Crystal & Space group & Functional & Bulk modulus [GPa] & experiment \\
\hline
AlRuO$_{4}$ & P2$_{1}$/c & r²SCAN & 234 & - \\
BaSr2Fe4Ru2Ge6 & I4/mmm & r²SCAN & 63 & - \\
FeCu$_{5}$ & C2/m & r²SCAN & 160 & - \\
platinum diarsenide & Pa-3 & PET-OMat, Reuss's bound at 300 K, on a structure that the potential relaxed and DFT didn't & 135 & bulk modulus = 224 GPa (cubic pyrite, powder, synchrotron X-ray diffraction in diamond anvil cell) \\
ZrCu$_{2}$Al & P6$_{3}$/mmc & GGA-PBEsol & 141 & - \\
Hf4C3Sb & P63/mmc & r²SCAN & 189 & - \\
NbRh2Zn & P4/mmm & PET-MAD-S 1.6 (machine-learned potential) & 196 & - \\
ZrSbS4 & C2/m & r2SCAN+rVV10 & 35 & - \\
Sc$_{2}$Cr$_{2}$Ge$_{2}$C & I4/mmm & r²SCAN & 101 & - \\
PtTe2 & P63mc & r2SCAN+rVV10 & 46 & - \\
Ir$_{3}$PtSn$_{8}$ & Pm-3m & GGA-PBEsol & 127 & - \\
NaLiO$_{2}$ & P6$_{3}$/mmc & r²SCAN & 69 & - \\
TiAu$_{2}$ & P4/nmm & PET-MAD-S 1.6 (machine-learned potential) & 129 & - \\
Hf$_{4}$In$_{2}$CP & P-3m1 & r²SCAN & 126 & - \\
Ba2TiSe2S2 & I4/mmm & r2SCAN+rVV10 & 59 & - \\
Ba$_{2}$ScAg$_{3}$Sb$_{4}$ & P-4m2 & r2SCAN+rVV10 & 54 & - \\
Ba2IrCuO6 & I4/m & MACE-MPA-0 (machine-learned potential) & 79 & - \\
CaLu$_{2}$O$_{4}$ & Cmcm & r²SCAN & 143 & - \\
LaSc3 & Cmmm & MACE-MPA-0 (machine-learned potential) & 47 & - \\
RbOH & Cmc21 & r²SCAN & 26 & - \\
Sc$_{2}$CrSi$_{2}$ & C2/m & r²SCAN & 101 & - \\
TiV$_{2}$CN$_{2}$ & Cm & GGA-PBEsol & 308 & - \\
IrNiGe$_{4}$ & P4/mmm & HSE & 144 & - \\
LiZn$_{2}$GaSe$_{4}$ & I-42m & MACE-MPA-0 (machine-learned potential) & 46 & - \\